DFT results

| crystal | space group | case | theory | remark | result | experimental value |
|---|---|---|---|---|---|---|
| LaCu$_2$Zn$_2$ | I4/mmm | (110) in-plane biaxial strain of +3% | BEEF-vdW | - | volume 19.5 Å³/atom | - |
| BaSr2Ca3O6 | C2 | - | HSE06 hybrid DFT | - | energy of formation -2.65 eV/atom | - |
| BaSr$_3$O$_4$ | Cmmm | Va$_\text{Ba}$ defect, under the most favorable growth conditions for the defect | r2SCAN with HSE06 band edges | further charges may be stable | formation energy with Fermi level at valence band top (charge -1) 3.45 eV; formation energy with Fermi level at valence band top (charge -2) 4.56 eV | - |
| Ba8Au3Zn | R-3m | - | r2SCAN+rVV10 | - | shear modulus 5.2 GPa; Young's modulus 13.6 GPa; Poisson ratio 0.31; density 5.03 g/cm³; hydrostatic bulk modulus 11.2 GPa; universal anisotropy index 0.37 | - |
| AuCuO | P2$_1$/m | (100) in-plane biaxial strain of +0.5% | HSEsol | - | theoretical smallest direct gap 1.452 eV | - |
| Pd$_8$Al | I4/mmm | at p = 1.5 GPa | r2SCAN meta-GGA | - | volume 14.6 Å³/atom | - |
| Mg$_2$ScTaO$_6$ | R3 | evaluated at temperature T = 300 K | r2SCAN meta-GGA | - | lattice thermal conductivity 8.3 W/(m K); isotopically pure lattice thermal conductivity 8.4 W/(m K); lattice thermal conductivity in 100 nm grains 4.8 W/(m K); lattice thermal diffusivity 3.0 mm²/s; isochoric heat capacity 2.82 MJ/(m³ K); heat capacity weighted anharmonic linewidth percent of frequency 1.5 | - |
| KNa$_6$Au$_4$ | P$\bar{6}$m2 | - | r2SCAN meta-GGA | - | nearest neighbours (Au–Au) 2.87 Å; nearest neighbours (Na–Au) 2.90 Å; nearest neighbours (K–Na) 3.73 Å | - |
| MgZnSc$_3$SbS$_8$ | R3m | start: r²SCAN, carriers: holes | G0W0@r2SCAN, with spin-orbit coupling where it matters, averaged at 300 K, over all directions | - | mean hole mass by G0W0 0.72 mₑ | - |
| Mg$_2$ScNb$_3$N$_6$ | C2/m | - | r2SCAN meta-GGA | - | unscreened plasma energy of free electrons 4.49 eV; least unscreened plasma energy over polarisations 3.04 eV; lowest plasmon 2.14 eV; width of clear window above plasmon 0.00 eV; plasmonic quality −ε1/ε2 at 633 nm 0.33; sunlight absorbed by an opaque piece 51 % | - |
| CsZn4As3 | P4/mmm | - | r2SCAN meta-GGA | - | theoretical least direct gap 0.20 eV | - |
| PtZnGe | F$\bar{4}$3m | - | r2SCAN meta-GGA | - | states at the Fermi level per eV per atom of its element (Pt 5d) 0.29; states at the Fermi level per eV per atom of its element (Zn 3d) 0.016; states at the Fermi level per eV per atom of its element (Ge 4s) 0.088; states at the Fermi level per eV per atom of its element (Ge 4p) 0.54 | - |
| nickel antimonate | P4$_2$/mnm | - | HSE06 hybrid DFT | - | sizes of the largest moments within atomic spheres (Ni) 1.73 μB | ordered moment = 1.6 μB (for Ni, 1.5 K, neutron powder diffraction) |
| C$_{16}$H$_{10}$Se$_4$ | P2$_1$/c | - | r2SCAN+rVV10 | - | volume 11.9 Å³/atom | - |
| SrZn2Ga5 | Immm | - | r2SCAN meta-GGA | - | electrons per atom (filled shells, Zn 3d) 9.9; band centre from the Fermi level (filled shells, Zn 3d) -7.99 eV; electrons per atom (filled shells, Ga 4s) 1.3; band centre from the Fermi level (filled shells, Ga 4s) -6.15 eV; electrons per atom (filled shells, Ga 4p) 2.4; band centre from the Fermi level (filled shells, Ga 4p) -3.72 eV | - |
| Pnna BiNbO4(010) on Fdd2 PdF4(100) | - | - | r2SCAN+rVV10 with HSE06 band edges | - | valence offset (film less substrate) 1.13 eV; conduction offset (film less substrate) 2.32 eV | - |
| β-NaFeO2-type magnesium tin nitride | - | (100) surface plane, MgSnN$_2$ termination above MgSnN$_2$, from the bulk band edges | HSE06 hybrid DFT | - | surface electron affinity 3.67 eV | - |
| NbZr$_2$ | P6/mmm | - | DFT (PBEsol) | - | energy of formation 0.16 eV/atom | - |
| B1 lead telluride | - | Pb$_\text{Te}$ defect | r2SCAN+rVV10 with HSE06 band edges | - | unpaired electrons (charge +4) 0.00; unpaired electrons (charge +2) 0.00; unpaired electrons (charge +1) 3; unpaired electrons (charge -1) 1; unpaired electrons (charge -2) 0.00 | - |
| amorphous scandium-oxygen (40 at.% Sc and 60 at.% O) | - | N$_\text{O}$ defect | HSE06 hybrid DFT | this method failed its lab check; a learned potential made the glass | standard deviation over sites of the transition level above valence band (+1/0) 0.29 eV; standard deviation over sites of the transition level above valence band (0/-1) 0.15 eV; standard deviation over sites of the transition level above valence band (+1/-1) 0.18 eV | - |
| LaFeGe2 | P-1 | - | r2SCAN meta-GGA | - | resistivity times mean free path along worst axis 59.7 ×10⁻¹⁶ Ω m² | - |
| barium calcium carbonate | P2$_1$/m | evaluated at temperature T = 300 K | r2SCAN meta-GGA | - | cubic forces at classical thermal displacements percent of harmonic 13 | - |
| In$_2$Se$_5$ | Cc | - | r2SCAN+rVV10 | - | mean on site force constant (In) 131 N/m; mean on site force constant (Se) 109 N/m | - |
| Sc$_3$AsS$_2$ | Immm | - | r2SCAN meta-GGA | - | shear modulus 62.3 GPa; Young's modulus 155 GPa | - |
| Zn$_2$SSe | Cm | uniaxially strained by +1% along [100], zero transverse strain | MS2 | - | mean electron mass 0.15 m_e | - |
| NaLiSn$_2$I$_6$ | R3 | tin-119 Mössbauer spectra | r2SCAN+rVV10 | - | mean isomer shift against CaSnO3 or SnO2 4.00 mm/s | - |
| Sr$_2$SnAs$_2$ | P4/mbm | - | r2SCAN+rVV10 | - | states at Fermi level with spin-orbit coupling 0.44 per eV per atom | - |
| Ca$_2$ScO$_3$ | Immm | - | r2SCAN meta-GGA | - | daylight through a 10 nm film 90 %; width of hyperbolic range 0.00 eV; mean interband ε2 from 800 to 2500 nm 1.7 | - |
| SrAgMnCl$_6$ | P$\bar{3}$1c | - | r2SCAN+U+rVV10 | - | theoretical band gap 0.00 eV | - |
| molybdenum trioxide | R3c | - | r2SCAN meta-GGA | - | mean Bader basin volume (Mo) 9.0 Å³; mean Bader basin volume (O) 14.7 Å³ | - |
| Sc$_4$Ni$_3$Si | Pmm2 | - | r2SCAN meta-GGA | - | states at the Fermi level per eV per atom of its element (Sc 3d) 0.99; states at the Fermi level per eV per atom of its element (Ni 3d) 0.36; states at the Fermi level per eV per atom of its element (Si 3p) 0.47 | - |
| Li$_4$FeAlO$_6$ | C2 | - | r2SCAN+U | - | mean electron mass 10.00 m_e | - |